Q: What does DD-r²SCANH with spin-orbit coupling give for monoclinic Cu₂MgSiTe₃S (Cm, monoclinic)?
A: The energy by which the lowest direct gap exceeds the band gap with the DD-r2SCANH functional is 0.05 eV.

Task: estimate the DFT (r2SCAN) result for monoclinic Na₅TlSn₃ (P2₁/c, monoclinic).
Answer: distance between nearest tin atoms 2.91 Å, minimum Tl–Sn interatomic distance 3.12 Å, minimum Na–Sn interatomic distance 3.13 Å and minimum Na–Tl interatomic distance 3.18 Å

Q: What does r²SCAN with HSE06 band edges give for K at the Ba position in trigonal BaBiSbO₆ (P3̄1c, trigonal) (remark: further charges may be stable)?
A: The E(0/-) - E_VBM is 1.07 eV and the E_CBM - E(0/-) is 2.29 eV.

Task: estimate the hybrid DFT (HSE06) result for hexagonal SrPd₂In (P6₃/mmc, hexagonal) (uniaxial strain ε = -0.5% along [112̄0]).
Answer: lowest zone-centre optic mode frequency (negative when imaginary) 35.95 cm-1

Task: estimate the DFT (r2SCAN) result for monoclinic Ca₃In₂P₄ (C2/c, monoclinic).
Answer: electron m* at 2° relative to the c axis 0.50 m0, conduction-band effective mass along b 0.92 m0 and electron effective mass m* along a direction tilted 2° from the reciprocal axis a* 2.2 m0

Experimentally, Al2O3 (R-3c) has a bulk modulus of 255 GPa.
Q: What does DFT (r2SCAN) give for orthorhombic Al₂O₃ (Pna2₁, orthorhombic)?
A: The bulk modulus B is 223 GPa.

Q: What does DFT-PBEsol give for orthorhombic GeSi₄C (Imm2, orthorhombic)?
A: The D(E) averaged from about 0.2 eV below to about 0.2 eV above E_F is 0.044 states/eV per atom.

Task: estimate the hybrid DFT (HSE06) result for rhombohedral V₂S₃ (R3̄c, rhombohedral) (at 4 GPa) (remark: without LO-TO splitting).
Answer: highest phonon wavenumber at q = 0 (without LO–TO splitting) 472 cm-1

Task: estimate the DFT (r2SCAN) result for tetragonal Mg₄RhGa (I4/mcm, tetragonal) (remark: metallic, and in good metals electrons carry most of the heat).
Answer: K/G 3.26, longitudinal wave velocity 4.76 km/s, transverse sound velocity 2.22 km/s, average sound velocity 2.50 km/s, T_Debye 278 K and κ_ph,min 0.71 W m⁻¹ K⁻¹

Q: What does B3LYP give for crednerite CuMnO₂ (remark: in its own antiferromagnetic order)?
A: The magnetic moment per atom is 0.00 μ_B/atom.

Task: estimate the r²SCAN+U+rVV10 and HSE06 result for Cs2CoI4 (Pnma).
Answer: highest LO frequency of the IR-active modes 219 cm-1

Task: estimate the DFT (r2SCAN) result for orthorhombic KSr₂TaO₅ (Immm, orthorhombic).
Answer: elastic constant C11 235 GPa, elastic constant C12 35.5 GPa, elastic constant C13 70.4 GPa, elastic constant C22 158 GPa, elastic constant C23 72.0 GPa and elastic constant C33 227 GPa

Q: What does r²SCAN+rVV10 with HSE06 band edges give for P at the S position in orthorhombic Ba₃ThSe₅S₂ (Imm2, orthorhombic)?
A: The number of singly occupied orbitals in the +3 charge state is 0.00, the number of singly occupied orbitals in the +1 charge state is 0.00, the number of singly occupied orbitals in the 0 charge state is 1 and the number of singly occupied orbitals in the -1 charge state is 0.00.

Task: estimate the RPA@r²SCAN result for orthorhombic ScV₂N₃ (Immm, orthorhombic).
Answer: ΔE_f -1.35 eV/atom

Q: What does DFT (r2SCAN) give for tetragonal BaCuAg (I4̄m2, tetragonal)?
A: The principal EFG component V_zz at the Cu site is 4.72 ×10²¹ V/m², the η_Q(Cu) is 0.31, the Cu NQCC (absolute value) is 25.1 MHz, the maximum copper nuclear quadrupole resonance (NQR) frequency is 12.8 MHz, the principal EFG component V_zz at the Ag site is 10.4 ×10²¹ V/m² and the η_Q(Ag) is 0.06.

Q: What does PET-MAD-S 1.6 (machine-learned potential) give for hexagonal KSnBi (P6₃mc, hexagonal)?
A: The ΔE_f is -0.36 eV/atom.

Q: What does SCAN+rVV10 give for wolframite-type InVO₄ (P2/c, monoclinic)?
A: The computed band-gap energy is 2.06 eV.

Q: What does HSE06+D3 give for rhombohedral BiMg₂Sb₃I₄ (R3m, rhombohedral)?
A: The ΔE_f is -0.65 eV/atom.

Task: estimate the r²SCAN+rVV10 result for KZnAuTe2 (Cmme).
Answer: distance to the convex hull 66 meV/atom, E_coh per atom 2.87 eV/atom, mass per unit volume 5.89 g/cm^3 and formation energy with SOC -0.569 eV/atom

Task: estimate the r²SCAN+rVV10 result for triclinic GeVSe₃ (P1̄, triclinic).
Answer: Weiss constant θ -98 K

Task: estimate the hybrid DFT (HSE06) result for a (101̄0)-oriented surface of hexagonal Fe₆SiGe₂ (P6̄2m, hexagonal) (5.6 Å thick).
Answer: magnetic moment per atom 1.78 μ_B/atom

Task: estimate the DFT (r2SCAN) result for rhombohedral Ti₄NbNi₅Sn₅ (R3m, rhombohedral).
Answer: shear modulus 76.0 GPa, Young modulus 193 GPa, negative ratio of transverse to axial strain 0.27, mass per unit volume 7.51 g/cm^3, hydrostatic bulk modulus 141 GPa and elastic anisotropy index Aᵁ 0.02

Q: What does DFT (r2SCAN) give for rhombohedral Zn₃Al₂Se₆ (R3, rhombohedral)?
A: The elastic constant C15 is -0.2 GPa.

Q: What does DFT (r2SCAN) give for a-ZrO₂ with an AlTa overlayer (remark: a learned potential made the glass)?
A: The Φ_m,vac (separated metal slab) is 4.178 eV and the unrelaxed W_ad is 2.385 J/m2.